Compound; Symmetry; Functional; Remark; Result; experiment
quadruple perovskite GdCu₃Fe₄O₁₂; -; r²SCAN+U; -; "highest phonon frequency ω_max 639 cm^-1; highest Γ-point LO phonon wavenumber 606 cm^-1; phonon band center 361 cm^-1; Debye temperature from the mean lattice vibrational frequency 693 K; largest phonon DOS gap 14 cm^-1; zero-point energy 67.2 meV per atom"; -
Ag2Se; Pnma; DFT (r2SCAN); may be too low, without LO-TO splitting; highest phonon frequency ω_max 171 cm^-1; -
AgFeF₅; C2/c; r²SCAN+U; -; "highest phonon frequency ω_max 622 cm^-1; highest Γ-point LO phonon wavenumber 622 cm^-1; phonon band center 258 cm^-1; Debye temperature from the mean lattice vibrational frequency 495 K; largest phonon DOS gap 0 cm^-1; zero-point energy 47.9 meV per atom"; -
Mg₂NiO₃; Immm; r²SCAN+U; -; "highest phonon frequency ω_max 670 cm^-1; highest Γ-point LO phonon wavenumber 664 cm^-1; phonon band center 377 cm^-1; Debye temperature from the mean lattice vibrational frequency 723 K; largest phonon DOS gap 0 cm^-1; zero-point energy 70.1 meV per atom"; -
Ca₂PdNbO₆; P2₁/m; DFT (r2SCAN); -; "highest phonon frequency ω_max 811 cm^-1; phonon band center 330 cm^-1; Debye temperature from the mean lattice vibrational frequency 633 K; largest phonon DOS gap 28 cm^-1; zero-point energy 61.4 meV per atom; isochoric specific heat capacity (298 K) 0.528 kJ/(kg K)"; -
Ba₂Zn₂Ga₂Cr₇Sn₂O₂₂; P3̄m1; r²SCAN+U; may be too low, without LO-TO splitting; highest phonon frequency ω_max 754 cm^-1; -
La₃ScS₆; Pnnm; DFT (r2SCAN); -; "highest phonon frequency ω_max 396 cm^-1; highest Γ-point LO phonon wavenumber 396 cm^-1; phonon band center 184 cm^-1; Debye temperature from the mean lattice vibrational frequency 353 K; largest phonon DOS gap 7 cm^-1; zero-point energy 34.3 meV per atom"; -
MnGaSn; I4/mmm; DFT (r2SCAN); -; "highest phonon frequency ω_max 238 cm^-1; phonon band center 135 cm^-1; Debye temperature from the mean lattice vibrational frequency 259 K; largest phonon DOS gap 0 cm^-1; zero-point energy 25.1 meV per atom; isochoric specific heat capacity (298 K) 0.295 kJ/(kg K)"; -
Ba₂Cu₃O₄F₂; I4/mmm; DFT (r2SCAN); may be too low, without LO-TO splitting; highest phonon frequency ω_max 616 cm^-1; -
BaAl₄Sb₂O₁₂; I4/m; DFT (r2SCAN); -; "highest phonon frequency ω_max 850 cm^-1; highest Γ-point LO phonon wavenumber 844 cm^-1; phonon band center 440 cm^-1; Debye temperature from the mean lattice vibrational frequency 843 K; largest phonon DOS gap 0 cm^-1; zero-point energy 81.8 meV per atom"; -
V₂O₄F; Cc; r²SCAN+U; -; "highest phonon frequency ω_max 1031 cm^-1; phonon band center 396 cm^-1; Debye temperature from the mean lattice vibrational frequency 759 K; largest phonon DOS gap 175 cm^-1; zero-point energy 73.6 meV per atom; isochoric specific heat capacity (298 K) 0.692 kJ/(kg K)"; -
LaAgSb2; P4/nmm; r²SCAN+rVV10; -; "highest phonon frequency ω_max 159 cm^-1; phonon band center 102 cm^-1; Debye temperature from the mean lattice vibrational frequency 196 K; largest phonon DOS gap 0 cm^-1; zero-point energy 19.0 meV per atom; isochoric specific heat capacity (298 K) 0.199 kJ/(kg K)"; Debye temperature = 260 K (layered tetragonal Sb-square-net structure, single crystal, calorimetric, relaxation calorimetry)
CsCl-type LaMg; -; DFT (r2SCAN); -; "highest phonon frequency ω_max 203 cm^-1; phonon band center 125 cm^-1; Debye temperature from the mean lattice vibrational frequency 240 K; largest phonon DOS gap 48 cm^-1; zero-point energy 23.3 meV per atom; isochoric specific heat capacity (298 K) 0.295 kJ/(kg K)"; -
BiCrWO₆; P4₂nm; r²SCAN+U; -; "highest phonon frequency ω_max 821 cm^-1; phonon band center 351 cm^-1; Debye temperature from the mean lattice vibrational frequency 673 K; largest phonon DOS gap 56 cm^-1; zero-point energy 65.2 meV per atom; isochoric specific heat capacity (298 K) 0.319 kJ/(kg K)"; -
anti-CdI2-type Ta₂C; -; DFT (r2SCAN); -; "highest phonon frequency ω_max 684 cm^-1; phonon band center 321 cm^-1; Debye temperature from the mean lattice vibrational frequency 615 K; largest phonon DOS gap 381 cm^-1; zero-point energy 59.6 meV per atom; isochoric specific heat capacity (298 K) 0.158 kJ/(kg K)"; -
Y3MoO6; R-3; r²SCAN+U; -; "highest phonon frequency ω_max 651 cm^-1; phonon band center 329 cm^-1; Debye temperature from the mean lattice vibrational frequency 631 K; largest phonon DOS gap 11 cm^-1; zero-point energy 61.2 meV per atom; isochoric specific heat capacity (298 K) 0.434 kJ/(kg K)"; -